First-principles data

With DFT (r2SCAN), we obtain for CuMgRhF₆ in P4₂nm an ε_s of 14.2.
Calculations on a Fdd2 Ba₃P₄(100)/Pnma SrIn₂O₄(100) junction with r2SCAN+rVV10 with HSE06 band edges yield a valence-band edge of Ba₃P₄ above that of SrIn₂O₄ of 2.69 eV and a conduction-band edge of Ba₃P₄ above that of SrIn₂O₄ of 0.28 eV.
With r2SCAN+SOC, we obtain for Cs5Br4Cl in I4/mmm a SOC-corrected r2SCAN band gap of 4.84 eV.
With r2SCAN+rVV10, we obtain for Sb(0001) on a Ta-terminated Ta₂N(0001) substrate an ideal work of separation (W_sep) of 2.76 J/m², a work of adhesion (capped at twice the metal surface energy) of 0.601 J/m², a Young–Dupré contact angle of 0 ° and an interfacial distance of 2.15 Å.
Calculations on tin incorporated on the antimony sublattice in stibnite (Sb₂S₃) (multiplicity 4, Wyckoff letter c, fractional position 0.35, 0.25, 0.97) with r2SCAN+rVV10 with HSE06 band edges (remark: further charges may be stable) yield a zero-phonon line for electron capture in charge state 0 of 1.27 eV, a Franck–Condon shift for electron capture at charge 0 of 0.45 eV, a mean phonon energy E_ph for capture of an electron by the 0 charge state of 24 meV, a lower bound on the Huang–Rhys factor S for electron capture in charge state 0 of 18.7, a classical activation energy for non-radiative electron capture by a centre of charge 0 of 0.36 eV and a luminescence band maximum for radiative capture of an electron by the defect with charge 0 of 0.81 eV.
Calculations on NaSnBrCl₂ in P2₁/m with r2SCAN+rVV10 shifted to the HSE06 gap yield a 589 nm refractive index along an indicatrix axis inclined at 6° to a of 2.08, a n (E ∥ b, λ = 589 nm) of 2.16 and a refractive index approximately perpendicular to (001) at a wavelength of 589 nm of 2.19.
With r2SCAN+rVV10, we obtain for ordered W₀.₂₅Mo₀.₇₅Te₀.₅Se₁.₅ in P3m1 (at 300 kelvin) a v_median of heat carriers along the axis of largest κ of 2.3 km/s and a κ-weighted median phonon lifetime for transport along the most conductive direction of 36 ps.
Calculations on Mn₃RuIr₁₂ in P4/mmm with DFT (r2SCAN) yield a magnetization M of 0.00 Bohr magnetons per atom.
Calculations on RbCr(C₂O₄)₂·2H₂O in C2/m with r2SCAN+U yield a K_0 of 21 GPa.
Calculations on Pm3̄m LaMg(111) on a Pnma SrZnO₂(001) substrate with r2SCAN+rVV10 yield a closest atomic contact across the interface of 1.91 Å and an interface dipole barrier of 0.24 eV.
With r2SCAN+rVV10, we obtain for C2/m TaSb₂(101̄) on a C2/m ZnV₂O₆(101̄) substrate (remark: this method failed a lab check: work of separation) a separation work of 0.42 J/m².
With DFT (r2SCAN), we obtain for Y₂PdGe₆ in Amm2 an electronic density of states at the Fermi level N(E_F) of 0.23 per eV per atom.
Calculations on CaMgIn in P4/nmm (at 4 gigapascals) with vdW-DF-cx yield a density of states N(E) averaged over approximately E_F ± 0.2 eV of 0.416 states/eV per atom.
With DFT (r2SCAN), we obtain for Na₄AcO₄ in C2/m a N(E_F) with SOC of 0.37 per eV per atom.
With r2SCAN+U, we obtain for La₂MgWO₆ in P1̄ a B/G ratio of 2.87, a longitudinal speed of sound of 5.43 km/s, a transverse sound velocity of 2.65 km/s, an average sound speed v_avg of 2.98 km/s, a Debye temp. of 380 K and a minimum lattice contribution to the thermal conductivity of 1.1 W/m-K.
Calculations on AgAu12In6 in P-1 with DFT (r2SCAN) yield an E_f of -0.14 eV atom⁻¹.
With a test of r2SCAN+U's magnetic order (no splitting calculated), we obtain for NiWO₄ in I4₁md (remark: not an altermagnet) a HSE06-calculated average altermagnetic (AM) splitting of opposite-spin bands of 0.000 eV.
Calculations on KSm(SO₄)₂·H₂O in P2₁/c with DFT (r2SCAN) yield an average Bader volume per K atom of 20.1 Å^3, an average Bader volume per Sm atom of 14.7 Å^3, an average Bader volume per H atom of 2.2 Å^3, an average Bader volume per S atom of 3.4 Å^3 and an average Bader volume per O atom of 15.6 Å^3.
Calculations on the (001) surface of Na₃CoO₃ in P1̄ (terminated by Na over O, from the bulk band edges) with r2SCAN+U yield a CBM depth below vacuum of 2.36 eV.
With r2SCAN+SOC, we obtain for the (001) surface of Ta₅Mo₂ in C2/m (21.5 Å thick film) (remark: doubtful: it includes the strain energy of another functional's geometry) a specific surface energy of 3.14 J/m².
Calculations on NaLaOsO6 in P312 with DFT (r2SCAN) yield an electron DOS mass m_de of 1.1 m_e, a N_c at 300 K of 2.8e+19 per cm³, a ΔE to next CB of 0.44 eV, a hole mass of 6.2 m_e, a hole DOS effective mass of 17 m_e and a N_v at 300 K of 1.7e+21 per cm³.
Calculations on chromium incorporated on the indium sublattice in orthorhombic Ba₂In₂O₅ (Wyckoff site 4b, x = 0.25, y = 0.56, z = 0.03, growth conditions minimizing the defect formation energy) with r2SCAN with HSE06 band edges (remark: further charges may be stable) yield an energy of formation for net charge +3 with the electron chemical potential at the VBM of -3.05 eV, an energy of formation for net charge +2 with the electron chemical potential at the VBM of -2.86 eV and an energy of formation for net charge +1 with the electron chemical potential at the VBM of -1.65 eV.
With DFT (PBEsol), we obtain for RbAgH₂I₄ in I222 a CBM effective mass of 0.30 m_e.
Calculations on Ba₂Ag₅In₅ in Pmmm with DFT (r2SCAN) yield a volume of 25.5 Å³/atom.
With DFT (r2SCAN), we obtain for Ca₂Ir₂Ge in Immm a magnetization M of 0.00 Bohr magnetons per atom.
With BEEF-vdW, we obtain for A15 V₃Ir a volume of 13.7 Å³/atom. As measured, V3Ir (Pm-3n) has a volume of 13.70 Å³/atom (diffraction).
Calculations on BaGd₂PdO₅ in P4/mbm with DFT (r2SCAN) yield a paramagnetic Curie–Weiss temperature of -11 K.
Calculations on MgWSe₄ in P2/c with PET-OMat-S (machine-learned potential) yield a volume of 24.2 Å³/atom.
Calculations on Ca₂AlTaO₆ in P2₁/c with DFT (r2SCAN) yield an energy above the convex hull of 0.0 meV/atom, a crystal binding energy relative to isolated atoms of 6.64 eV atom⁻¹, a crystallographic density D_x of 5.76 g/cm³ and a DFT+SOC formation energy of -3.363 eV atom⁻¹.
Calculations on an aluminum antisite on the phosphorus site in Ca₃Al₂P₄ in C2/c (8f (0.11, 0.33, 0.48), growth conditions giving the lowest defect formation energy) with r2SCAN with HSE06 band edges (remark: further charges may be stable) yield a defect formation enthalpy with the Fermi energy at midgap of 2.33 eV.
With hybrid DFT (HSE06), we obtain for nitrogen incorporated on the carbon sublattice paired with a carbon monovacancy in 4H-SiC a triple donor level (2+/3+) above E_v of 1.13 eV, a triple donor level (2+/3+) below E_c of 2.01 eV, a double donor level (+/2+) above E_v of 1.26 eV, a double donor level (+/2+) below E_c of 1.88 eV, a donor level (0/+) above E_v of 1.74 eV and a donor level (0/+) below E_c of 1.40 eV.
With WC, we obtain for ZrInSe in P4/nmm a density of states N(E) averaged over approximately E_F ± 0.2 eV of 0.519 states/eV per atom.